Simulation summary

* Sr in Im-3m: DFT (PBEsol) bulk elastic modulus 13 GPa; vs experiment: Sr (Fm-3m): bulk modulus = 12 GPa